First-principles data

We ran r2SCAN on SrB4S7 in Pmn21 (remark: signs depend on the cell's orientation) and found that its ionic contribution to the Pockels coefficient r33 is -0.01 pm/V, its ionic contribution to the Pockels coefficient r51 is -0.21 pm/V, its ionic contribution to the Pockels coefficient r23 is -0.14 pm/V, its ionic contribution to the Pockels coefficient r42 is 0.13 pm/V and its ionic contribution to the Pockels coefficient r13 is 0.48 pm/V. When Fe on Hf's site in HfOS in P213 (in the growth that favours it most) is calculated with r²SCAN with HSE06 band edges, the formation energy (EF = Eg/2) is 2.20 eV. When Nb3Mo2Pd in P4/mmm is calculated with r2SCAN, the mean Bader charge on niobium atoms is 0.75 e, the mean Bader charge on molybdenum atoms is -0.56 e and the mean Bader charge on palladium atoms is -1.14 e. When Mo6AlGe in Pm-3 is calculated with r2SCAN, the real dielectric function ε1(633 nm) is 5.0 and the optical dielectric constant (imaginary part, 633 nm) is 32. When La6Ga2Al in Immm is calculated with r2SCAN, the 5d orbital population per La atom (occupied states) is 2.1, the centre of gravity of the occupied La 5d states with respect to the Fermi energy is -1.14 eV, the 4f orbital population per La atom (occupied states) is 0.1, the centre of gravity of the occupied La 4f states with respect to the Fermi energy is -0.73 eV, the 4s orbital population per Ga atom (occupied states) is 1.1 and the centre of gravity of the occupied Ga 4s states with respect to the Fermi energy is -5.74 eV. We ran r²SCAN+rVV10 with HSE06 band edges on antisite Si on the Zn sublattice (Si_Zn) in Ag2ZnSiTe4 in I-4 (growth conditions most conducive to defect formation) (remark: further charges may be stable) and found that its formation energy (EF = Eg/2) is 1.43 eV. When HfRhCuIn in F-43m is calculated with r2SCAN, the imaginary part of the interband dielectric function at 3 eV is 15 and the imaginary part of the interband dielectric function at 5 eV is 14. We ran r2SCAN on Li3PaNp3S8 in R-3m and found that its E_hull is 48 meV/atom, its E_coh is 5.08 eV atom⁻¹ and its D_calc is 5.78 g/cm3. When Yb2Co12P7 in P-6 is calculated with r2SCAN, the saturation magnetization is 0.36 T and the spin polarisation at the Fermi level is 61 %. We ran r2SCAN on B32 LiZn and found that its ⟨ε2^inter⟩ (800–2500 nm) is 22. We ran r²SCAN+rVV10 with HSE06 band edges on Ge on the As site (Ge_As) in Rb2AgAs3Se6 in P21/c (Wyckoff 4e, x = 0.34, y = 0.54, z = 0.37) and found that its acceptor ionization energy (0/−) is 0.85 eV and its (0/−) charge transition level below the CBM is 1.29 eV. When Ge on the C site (Ge_C) in Si2(CN2)N2 in Aea2 is calculated with r²SCAN with HSE06 band edges (remark: further charges may be stable), the emission bandwidth at 300 K for electron capture by a center of charge 0 is 0.84 eV. When Bi4O4I3Cl in Amm2 is calculated with r²SCAN+rVV10 shifted to the HSE06 gap, the calculated offset of the absorption onset above the band gap is 0.57 eV, the photon energy hν at the 10 per micron onset of direct absorption is 3.72 eV, the direct optical absorption coefficient α at λ = 589 nm is 0.00 per μm and the ideal solar cell efficiency for a 0.5 μm thick absorber with direct absorption only is 6.0 %. We ran rVV10 on a free-standing 2D crystal of Hf3S3Se2Te in R3 (2-layer) and found that its cleaving energy is 0.38 J/m². We ran r²SCAN+U on Rb2LiPuBr6 in P21/c and found that its E_hull is 18 meV/atom and its D_calc is 4.42 g/cm3. When Ca7CuPt2O12 in C2 is calculated with r2SCAN, the ΘCW is -3.0 K. We ran r²SCAN+rVV10 on a film of TiN(100) on PtGe(001), fit 2 and found that its work of separation per unit area is 1.35 J/m², its d_min (film–substrate) is 2.07 angstrom and its interfacial contact potential is -1.97 eV. We ran r2SCAN on CuAu12Zn3 in P4/mmm and found that its bulk resistivity times mean free path along the axis where the product is largest is 10.5 ×10⁻¹⁶ Ω m². When 66.7ZrO2-18.2Ta2O5-12.1BaO-3La2O3 glass (mol%) is calculated with r2SCAN (remark: a learned potential made the glass), the low-frequency dielectric constant is 21.896. When an O self-interstitial (O_i) in Hf33.33O66.67 glass (averaged over sites) is calculated with HSE06 (remark: this method missed its lab check; a learned potential made the glass), the vertical transition level (+1 → 0) relative to the valence band maximum is 2.68 eV, the EC − Et, vertical transition +1 → 0 is 2.98 eV, the vertical transition level (-1 → -2) relative to the valence band maximum is 3.25 eV, the EC − Et, vertical transition -1 → -2 is 2.36 eV, the vertical transition level (-2 → -1) relative to the valence band maximum is 0.29 eV and the EC − Et, vertical transition -2 → -1 is 5.37 eV. We ran r²SCAN+U+rVV10 on Cs3Cu2MnCl8 in P21/m and found that its N_3d(EF) of Cu in states/(eV·Cu atom) is 1.31, its N_3d(EF) of Mn in states/(eV·Mn atom) is 0.13 and its N_3p(EF) of Cl in states/(eV·Cl atom) is 0.18. When B on Si's site next to B on Si's site in Si2N2O in Cmc21 is calculated with HSE06 (remark: the host may rearrange around B_Si–B_Si(+1)), the association energy (energy cost of separating the pair) for p-type limit, EF = Ev is 1.79 eV. We ran HSE06 on PtSi(001)/Si(001) interface with interstitial Cl (0.84×10¹⁴/cm²) (remark: another sort of site lies lower; an idealized interface; the same calculation in r2SCAN failed its lab check) and found that its ΔE (interstitial in Si bulk minus main interface site) is 3.04 eV, its energy at an interstitial site in the interface with respect to the main interfacial site is 0.00 eV, its relative energy of the impurity substituting for Pt at the interface, referenced to the main interface site is -0.22 eV and its E(interstitial in PtSi bulk) − E(main interface site) is 4.94 eV. When alpha-Cu3V2O8 is calculated with HSE06, the calculated largest energy gap near the Fermi level is 2.798 eV, the calculated energy of the lowest unoccupied state relative to the highest occupied state is 2.798 eV and the largest local spin magnetic moment μ_spin is 0.747 μ_B. In experiments on Cu3V2O8 (P-1), the band gap is 2.18 eV (powder, diffuse reflectance). When Be3Zn2Se2Te3 in R3m is calculated with r2SCAN, the me* is 0.21 m_e. We ran r²SCAN+U on Ba2NiPuO6 in Fm-3m and found that its mean Bader atomic volume of barium is 22.0 Å3, its mean Bader atomic volume of nickel is 8.7 Å3, its mean Bader atomic volume of plutonium is 13.3 Å3 and its mean Bader atomic volume of oxygen is 12.8 Å3. When Tl3SrNi2F9 in P-3m1 is calculated with r²SCAN+U, the 6s orbital population per Tl atom (occupied states) is 1.9, the centre of gravity of the occupied Tl 6s states with respect to the top of the valence band is -2.17 eV, the 6p orbital population per Tl atom (occupied states) is 0.5, the centre of gravity of the occupied Tl 6p states with respect to the top of the valence band is -3.01 eV, the 3d orbital population per Ni atom (occupied states) is 8.1 and the centre of gravity of the occupied Ni 3d states with respect to the top of the valence band is -1.91 eV. When Ni5GaSb in P4/mmm is calculated with r2SCAN, the calculated Eg (with SOC) is 0.00 eV. We ran r2SCAN on Ba3TiSn2O9 in P-3m1 (at 300 K) and found that its lattice thermal conductivity is 6.8 W m-1 K-1, its lattice thermal conductivity κl in the absence of isotopic disorder is 6.8 W m-1 K-1, its lattice thermal conductivity at a grain size of 100 nm is 4.4 W m-1 K-1, its lattice thermal diffusivity is 2.7 mm²/s, its heat capacity at constant volume (Cv) is 2.50 MJ/(m³ K) and its heat-capacity-weighted mean anharmonic linewidth relative to frequency (%) is 2.3. When KAgPbF6 in P312 is calculated with SevenNet-0 (machine-learned potential), the volume per atom is 19.5 A^3/atom. When 15R-ZnS is calculated with r2SCAN, the volume per atom is 19.6 A^3/atom. In the lab, it shows a volume of 19.85 Å³/atom (15-layer polytype, diffraction). We ran r²SCAN+rVV10 on C17H12FN3OS2 in P-1 and found that its E_hull is 278 meV/atom, its E_coh is 5.16 eV atom⁻¹ and its D_calc is 1.63 g/cm3.